DFT results

Compound; Symmetry; Case; Theory; Volume [Å^3/atom]; measured
Ta2NbSi; Ama2; (010) in-plane biaxial strain of +1%; r²SCAN; 16.7; -
Zr3WMn8; P1; -; r²SCAN; 15.7; -
Ba2IrNbO6; Fm-3m; -; r²SCAN; 13.3; -
Bi4Sb2Se3; P-3m1; -; rVV10; 31.5; -
Y2Ti2GeSi; P4mm; -; r²SCAN; 20.9; -
Tm6Mn23; Fm-3m; -; r²SCAN; 17.2; -
Zr6O3N; R-3; -; SevenNet-l3i5 (machine-learned potential); 14.5; -
In2Al2PAs3; P-4m2; (110) in-plane biaxial strain of -1%; PET-MAD-S 1.6+D3(BJ) (machine-learned potential); 24.3; -
Ba2NF; R-3m; -; r²SCAN; 22.9; -
ZnSO4; Pnma; -; r²SCAN; 11.4; volume = 11.55 Å³/atom (diffraction)
CsRbLa2O4; P-6m2; ε_[1-100] = -2%, uniaxial; r²SCAN; 20.2; -
TiNb2Si2; P4/mbm; -; r2SCAN+rVV10; 15.5; -
BaScOsO6; P312; -; r²SCAN; 15.5; -
Na2CuPS4; I-4; -; r²SCAN; 20.9; -
CaMnO(SeO3); R-3; -; r2SCAN+U; 15.2; -
TiAuGa; F-43m; -; r²SCAN; 18.4; -
hexagonal ZnTe; P63mc; -; rev-vdW-DF2; 29.6; volume = 27.59 Å³/atom (diffraction)
Ta4FeGe; P4/mcc; -; r²SCAN; 16.3; -
Y2Ir3Ge; P63/mmc; -; r²SCAN; 17.8; -
CsLiReBr6; P-31c; -; r2SCAN+rVV10; 35.3; -
Sc2GaTiO6; P63/mmc; -; r2SCAN+U; 13.8; -
ZrScB4; P6/mmm; -; HSE; 10.1; -
DyInS2; R-3m; -; r2SCAN+rVV10; 25.1; -
Y2Fe3Al; P63/mmc; -; r²SCAN; 17.6; -
Y4AuAsSe2; P2/m; -; GGA-PBEsol; 23.8; -
Pt6CuSb; P4/mmm; -; r²SCAN; 15.5; -
Zr2Ge; P4/nmm; -; DFT-LDA; 19.0; -
BaIr; P63/mmc; -; TM; 29.5; -
La3CoZn2; Pnma; -; r²SCAN; 26.0; -
Ti4PtGa; I422; (110) in-plane biaxial strain of +0.8%; r²SCAN; 16.7; -
BaCuSeF; P4/nmm; -; PBE+D3; 20.0; -
Ba3Al2Ge3; P-62m; -; r²SCAN; 31.1; -